Simulation summary

Bi2TeF4 (space group R3m) by rev-vdW-DF2 -> density 7.91 g/cm3, energy relative to competing phases 102 meV atom⁻¹
ordered K0.5Na0.5Cl (space group R-3m), gap: G0W0 by the Bethe-Salpeter equation (on r²SCAN's bands, from G0W0's gap) -> calculated excitation energy of the lowest bright exciton (using the G0W0 quasiparticle gap) 7.46 eV
In4MgCa (space group P4/mmm) by r2SCAN -> fraction of incident solar radiation absorbed by a flat surface 17 %, −Re(ε)/Im(ε) at a wavelength of 300 nm 1.46, reflectance at 300 nm 68 %, visible light transmittance of a film 10 nm thick 20 %
otavite (CdCO3) (space group R-3c) by r²SCAN+rVV10 -> formation energy -1.55 eV per atom [expt.: formation enthalpy = -750.6 kJ/mol]
ordered Ge0.25Si0.75 (space group P-4m2), +3% [110]/[001] shear strain by PBEsol -> lowest optical-branch frequency at the BZ center (negative for an imaginary mode) 113.6 1/cm
AgSn2SbTe4 (space group Cmmm) by r²SCAN+rVV10 -> calculated bandgap energy 0.00 eV
LiB4CN3 (space group Cmcm) by r2SCAN -> density 2.02 g/cm3, energy relative to competing phases 67 meV atom⁻¹, E_coh per atom 6.37 eV per atom
hexagonal rhenium diboride (space group P63/mmc) by PBEsol, quasi-harmonic to first order -> average linear thermal expansion coefficient at 300 K (PBEsol) 3.8 ppm/K, DFT-PBEsol average linear TEC in the range 300–1000 K 5.3 ppm/K, thermodynamic Gruneisen parameter γth from PBEsol at T = 300 K 1.36 [expt.: linear thermal expansion coefficient = 4.8 10⁻⁶/K (along c, 300 K, high-temperature X-ray powder diffraction)]
ZnCdSn2O6 (space group R3) by GW (G0W0@PBE) -> calculated bandgap energy 2.55 eV
NiLuBC (space group P4/nmm) by PBEsol -> formation energy -0.60 eV per atom
BaLaFe2O6 (space group P4/mmm) by r²SCAN+U -> magnetic moment 0.00 Bohr magnetons per atom
HgSO4 (space group C2/c) by r²SCANh -> formation energy -1.10 eV per atom [expt.: HgSO4 (Pmn21): formation enthalpy = -707.5 kJ/mol (298 K)]
HfPd5 (space group P-62m) by PBEsol with the coupling to phonons -> electronic specific heat coefficient γ 4.27 mJ/(mol K²)
Cs2TaS3 (space group C2/m) by r²SCAN+rVV10 -> density 4.84 g/cm3, energy relative to competing phases 53 meV atom⁻¹, E_coh per atom 4.63 eV per atom
BaCuInSe3 (space group Cmcm) by r2SCAN -> mean atomic volume 25.1 A^3/atom
ordered Ba0.5Sr0.5HfTe3 (space group Pmn21) by HSE06 -> calculated bandgap energy 0.27 eV
hcp cadmium by PBEsol -> N(E) within ~0.2 eV of EF 0.280 states/eV per atom, mean Fermi velocity ⟨vF⟩ 12.08 10⁵ m/s
Hg2Pd (space group P4/mmm) by r²SCAN, from the optical spectrum -> intraband plasma energy ħω_p 6.04 eV
B2 RuTi (space group Pm-3m), at p = 4.5 GPa by PBE -> mean atomic volume 14.3 A^3/atom [expt.: RuTi (Pm-3m) at ambient pressure: volume = 14.42 Å³/atom (diffraction)]
Ga5CoY (space group P4/mmm), element: Li by r2SCAN -> mean binding energy of lithium atoms occupying interstitial voids -0.02 eV per atom, average lithium insertion voltage -0.02 V, relative volume change on filling with lithium 20.7 %, number of Li atoms inserted per formula unit 2, energy above the convex hull of competing phases when fully loaded with lithium 123 meV atom⁻¹
ordered Ge0.5Si0.5C (space group P-4m2), +1% uniaxial deformation along [001], cell otherwise fixed by mBJ+SOC -> electron effective mass 0.33 m_0
Mn3Ba2As3F (space group P4/nmm) by r²SCAN+rVV10 -> density 5.66 g/cm3, energy relative to competing phases -15 meV atom⁻¹, E_coh per atom 4.32 eV per atom
PbCdSSe (space group P63mc), -2.25% uniaxial strain along [0001] by PBE (remark: doubtful) -> direction-averaged optical dielectric constant 8.431, isotropically averaged refractive index n(λ → ∞) 2.904
B1 zinc sulfide by PBEsol -> bulk modulus K 100 GPa [expt.: bulk modulus = 103.6 GPa (6-coordinate, high-pressure phase)]
CuLuS2 (space group R-3m) by HSE06 -> calculated bandgap energy 2.31 eV
Sn3Au4La2Ca (space group P3m1) by r2SCAN -> calculated bandgap energy 0.00 eV
ScSbSe2Te, sheet by LDA (VWN) -> calculated direct gap Eg,dir 0.539 eV
CoKO2 (space group P4/nmm) by r2SCAN -> maximum on-site magnetic moment 2.59 μB, saturation magnetic polarisation Js 0.00 T
AlIn2P3 (space group I-4m2) by r²SCAN+D3(BJ) -> formation energy -0.47 eV per atom
wurtzite zinc telluride (space group P63mc) by PET-OMAD-S (machine-learned potential) -> lattice thermal conductivity at 300 K, averaged over x, y and z 17.14 W m⁻¹ K⁻¹, lattice thermal conductivity perpendicular to the c axis at 300 K 16.41 W m⁻¹ K⁻¹, lattice contribution to the c-axis thermal conductivity at 300 K 18.60 W m⁻¹ K⁻¹, average κL at 300 K (isotopically pure) 17.78 W m⁻¹ K⁻¹ [expt.: ZnTe (cubic, F-43m): thermal conductivity = 18 W/(m K) (300 K)]
MnCa2O3 (space group Fddd) by r²SCAN+U -> density 3.96 g/cm3, energy relative to competing phases 22 meV atom⁻¹
CuEuSeF (space group P4/nmm) by r²SCAN+rVV10 -> density 7.50 g/cm3, E_coh per atom 4.76 eV per atom